CsCl-type CsI (Pm-3m): calculated and measured properties

LO phonon: calculated: DFT (PBEsol) 86.7 cm⁻¹; DFT (r2SCAN) 86 cm⁻¹; HSE06+D3 93.4 cm⁻¹; DFT (PBE) 79.1 cm⁻¹; hybrid DFT (HSE06) 81.1 cm⁻¹; B3LYP 75.8 cm⁻¹; PBE0 81.7 cm⁻¹; revPBE 72 cm⁻¹; r2SCAN+D4 88.1 cm⁻¹; r2SCAN+rVV10 92 cm⁻¹; HSEsol 86.3 cm⁻¹; r2SCANh 85.5 cm⁻¹; r2SCAN0 86.1 cm⁻¹; DFT-LDA 93.8 cm⁻¹ | lab: 88 cm⁻¹ (CsCl type); 85 cm⁻¹ (CsCl type, infrared reflectivity oscillator fit); 87 cm⁻¹ (CsCl structure, 298 K, inelastic neutron scattering); 90 cm⁻¹ (CsCl type)
Volume: calculated: SevenNet-0 (machine-learned potential) 51.83 Å³/atom; rev-vdW-DF2 46.71 Å³/atom; PET-MAD-S 1.6+D3(BJ) (machine-learned potential) 47.15 Å³/atom; r2SCAN+D3 47.54 Å³/atom; revPBE 56.23 Å³/atom; DFT (PBEsol) 45.79 Å³/atom; DFT (PBE) 50.82 Å³/atom; r2SCAN-L 48.29 Å³/atom; DFT (r2SCAN) 49.1 Å³/atom; PBE0 50.02 Å³/atom; hybrid DFT (HSE06) 50.22 Å³/atom; PET-MAD-S 1.6 (machine-learned potential) 48.67 Å³/atom; DFT-LDA 42.8 Å³/atom; BEEF-vdW 52.93 Å³/atom | lab: 47.62 Å³/atom (diffraction)
Bulk modulus: calculated: revPBE+D3 10.2 GPa; DFT (PBEsol) 12.8 GPa; hybrid DFT (HSE06) 10.1 GPa; PBE0 10.1 GPa; vdW-DF3-opt2 14.2 GPa; B3LYP 8.7 GPa; BEEF-vdW 9.01 GPa; DFT (r2SCAN) 12.21 GPa; r2SCANh 11.7 GPa; rVV10 15.3 GPa; DFT-LDA 16.99 GPa; SCAN 12.9 GPa; rev-vdW-DF2 13.4 GPa; DFT (PBE) 9.9 GPa | lab: 12.8 GPa (CsCl structure, 298 K, adiabatic); 12.6 GPa (CsCl type, 286 K, adiabatic, from single-crystal constants, ultrasonic pulse); 12.9 GPa (CsCl structure, 298 K, from single-crystal elastic constants)
Transverse speed of sound: calculated: DFT (PBE) 1.14 km/s; PBE+D3 1.29 km/s; optB86b-vdW 1.38 km/s; vdW-DF3-opt2 1.39 km/s; rev-vdW-DF2 1.36 km/s; DFT-LDA 1.413 km/s; DFT (PBEsol) 1.296 km/s; BEEF-vdW 1.16 km/s; DFT (r2SCAN) 1.304 km/s; BLYP 0.959 km/s; PET-OMAD-S (machine-learned potential) 1.311 km/s; MS2 1.27 km/s; optB88-vdW 1.38 km/s; AM05 1.13 km/s | lab: 1.267 km/s (CsCl structure, polycrystal, derived from elastic constants and density, VRH average); 1.276 km/s (CsCl type, 286 K, Hill average of single-crystal elastic constants, ultrasonic pulse)
Melting point: calculated: DFT (r2SCAN) 695.5 K | lab: 621 °C, or 894 K (Tl-activated); 632 °C, or 905 K; 894.2 K; 899 K (ice calorimetry)
Entropy at 300 K: calculated: DFT-LDA 117.2 J/(K mol CsI); PET-OMAD-S (machine-learned potential) 123.1 J/(K mol CsI); DFT (PBEsol) 123 J/(K mol CsI); DFT (r2SCAN) 123.5 J/(K mol CsI) | lab: 123.1 J/(mol K) (standard entropy, B2, 298.15 K); 125.52 J/(mol K) (standard entropy); 123 J/(mol K) (standard entropy, 298 K)